Measured properties

Measurements on LiTl (CsCl type, Pm-3m, Z = 1) yield a cell volume of 40.53 Å³.
Measurements on Cr23C6 (cubic, Fm-3m, 116 atoms per cell) yield a cell volume of 1204 Å³.
By experiment, one obtains for Ba2CaCr2CuF14 (C2/c, 80 atoms per cell, diffraction) a cell volume of 1072 Å³.
By experiment, one obtains for Fe2VAl (L2_1, Fm-3m, Z = 4) a cell volume of 191.2 Å³.
By experiment, one obtains for TiTe2 (P-3m1, 3 atoms per cell, diffraction) a cell volume of 80.66 Å³.
Measurements on Ru (hcp (A3), P63/mmc, 2 atoms per cell, 293 K) yield a cell volume of 27.14 Å³.
Measurements on Pr3Si2S8I (C2/c, 56 atoms per cell, diffraction) yield a cell volume of 1324 Å³.
By experiment, one obtains for Nb2O2F3 (C2/c, Z = 4, 296 K, diffraction) a cell volume of 358.2 Å³.